[r²SCAN] TmYO2(CN2) [P3m1]: effective mass of conduction electrons within the a–b plane = 0.61 m_0, effective mass of electrons along the crystallographic c axis = 1.4 m_0
[r2SCAN0] rhombohedral NaLuS2 [R-3m]: theoretical Eg^dir = 5.34 eV
[r²SCAN] tetragonal Ca2MgRh4P3 [P-4m2]: imaginary part of the dielectric constant due to interband transitions at 3 eV = 9.6, imaginary part of the dielectric constant due to interband transitions at 5 eV = 5.0
[r²SCAN] NaInSi2O6 pyroxene: √⟨u_a²⟩ of Si at 298 K = 0.064 Å, Si rms displacement from equilibrium along b, ⟨u_b²⟩^(1/2), at 298 K = 0.071 Å, rms displacement of Si along c at 298 K = 0.062 Å, √⟨u_a²⟩ of O at 298 K = 0.082 Å, O rms displacement from equilibrium along b, ⟨u_b²⟩^(1/2), at 298 K = 0.090 Å, rms displacement of O along c at 298 K = 0.082 Å
[GGA-PBEsol] rhombohedral BaSrHf2O6 [R3], +1.5% shear, axes [0001] and [11-20]: εs = 13.9
[HSE06] Mo_Ti at the C49-TiSi2(010)/Si0.5Ge0.5(001) interface, 1.62×10¹⁴/cm² (remark: an idealized interface; the same calculation in r2SCAN failed its lab check): electron injection barrier at the contact = 0.48 eV, SBH for holes = 0.45 eV
[HSE06] GdTa3O9 [P-1]: theoretical band gap = 4.34 eV
[r²SCAN] monoclinic Y2CuAgSe4 [Pm], (001) biaxial strain, ε = -1.2%: reciprocal of the direction-averaged inverse hole effective mass = 0.492 m_0, strain energy = 2.449 meV per atom, mean in-plane stress σ∥ (positive = tensile) = -1.293 GPa
[r²SCAN] tetragonal Nb2Co2GaBi [I-42d]: cell volume per atom = 16.9 Å³/atom
[r²SCAN] BaSr3Y2Os2O12 [Pn-3]: elastic shear modulus = 69 GPa, Young's modulus = 179 GPa
[an index that was given by hand] tetragonal YTaIr2Sb2 [I-42d], gap: HSE06, wavelength: 365, period: 100, width: 30, height: 150 (remark: a lower bound, with an index that was given by hand): 365 nm extinction ratio as a wire-grid polarizer = 67.6 dB
[r²SCAN] BaPtCuAl5 [Imm2]: imaginary part of the dielectric constant due to interband transitions at 0.5 eV = 36, imaginary part of the dielectric constant due to interband transitions at 0.75 eV = 36, imaginary part of the dielectric constant due to interband transitions at 1 eV = 25, imaginary part of the dielectric constant due to interband transitions at 1.25 eV = 27, imaginary part of the dielectric constant due to interband transitions at 1.5 eV = 23, imaginary part of the dielectric constant due to interband transitions at 2 eV = 22
[r²SCAN] Ba2MgF6 [P-3m1]: mean phonon frequency ⟨ω⟩ for Ba atoms = 103 cm-1, mean phonon frequency ⟨ω⟩ for Mg atoms = 362 cm-1, mean phonon frequency ⟨ω⟩ for F atoms = 253 cm-1
[r²SCAN] tetragonal Ni2MnIn [I4/mmm]: cell volume per atom = 13.7 Å³/atom [experiment: Ni2MnIn (Fm-3m): volume 14.01 Å³/atom (diffraction)]
[r2SCAN+rVV10] orthorhombic CsErZnTe3 [Cmcm]: length of lattice vector a = 4.353 Å, b = 16.746 Å, unit-cell edge length c = 11.537 Å [experiment: a = 4.36, b = 16.706, c = 11.534 Å (153 K, diffraction, on the paper's own axes)]
[r2SCAN+U] orthorhombic CrSbO4 [Cmmm]: effective electron mass in the a direction = 0.56 m_0, b-axis electron effective mass = 0.60 m_0, effective mass of electrons along the crystallographic c axis = 0.63 m_0
[r²SCAN] Rb2Ti6O13 [C2/m]: Vzz at the Rb nucleus = 5.72 ×10²¹ V/m², η of the EFG at Rb = 0.12, absolute value of eQV_zz/h at the rubidium nucleus = 18.5 MHz, highest-frequency Rb NQR line = 9.26 MHz
[r2SCAN with the coupling to phonons] cubic LiSc4Al3 [Im-3m], spin-orbit: if heavy: Sommerfeld coefficient γ (r2SCAN, SOC-corrected where applicable) = 14.99 mJ/(mol K²)
[r2SCAN+U] tetragonal CuZnMnGaO4 [I-4]: calculated density = 5.43 g/cc
[GGA-PBEsol] anti-ThCr2Si2-type La2BiO2, (001) biaxial strain, ε = -0.8%: frequency of the lowest Γ-point optical mode (negative values denote imaginary frequencies) = 63.04 cm-1
[HSE06] orthorhombic K2AuP [Cmcm], barium-for-gold substitution (Ba_{Au}): (1+/0) CTL above the VBM = 1.46 eV, (1+/0) CTL below the CBM = 0.04 eV
[r²SCAN] trigonal Y3IrNi2Al3 [P31m]: length of lattice vector a = 7.033 Å, unit-cell edge length c = 3.904 Å
[r2SCAN with spin–orbit coupling] orthorhombic CaYCuSe2S [Cmcm], conduction electrons: maximum S²σ/τ at room temperature = 4.2 ×10¹⁰ W/(m K² s), maximum S²σ/τ at 600 K = 12 ×10¹⁰ W/(m K² s), maximum S²σ/τ at 900 K = 21 ×10¹⁰ W/(m K² s)
[r2SCAN with spin–orbit coupling] hexagonal Hf3Zr3MnBi2 [P-62m]: magnetocrystalline anisotropy constant = 1.01 MJ/m³, E_MCA = 1.3 meV per magnetic atom
[HSE06] rhombohedral MgHgBr4 [R-3m]: theoretical band gap = 3.24 eV
[r²SCAN] Sc5Ni3 [P63/mcm]: heat of formation = -0.31 eV/atom
[HSE06+D3] zinc blende AlN: theoretical band gap = 4.58 eV [experiment: band gap 5.34 eV (zincblende)]
[r2SCAN+rVV10] VH2(110)/KN3(001) (remark: this method failed a lab check: work of separation): work of separation = 1.21 J m-2
[r2SCAN+U] rhombohedral K3Ce3PuO8 [R-3m]: E_hull = 40 meV per atom, calculated density = 5.30 g/cc
[r2SCAN+rVV10 with HSE06 band edges] CsH(100)/K2S3(110) heterostructure: valence band offset ΔEv (positive if lower in the substrate) = 0.688 eV, conduction band offset ΔEc (positive if lower in the substrate) = 1.54 eV
[r2SCAN+rVV10] monoclinic BaAs2 [Pc]: cell volume per atom = 29.4 Å³/atom [experiment: volume 28.99 Å³/atom (diffraction)]
[r2SCAN with HSE06 band edges] triclinic Sr4Hf3SnO12 [P-1], lithium-for-strontium substitution (Li_{Sr}), site multiplicity 2, Wyckoff letter i, coordinates 0.01, 0.52, 0.25: emission linewidth at room temperature for electron capture by the 0 charge state = 0.65 eV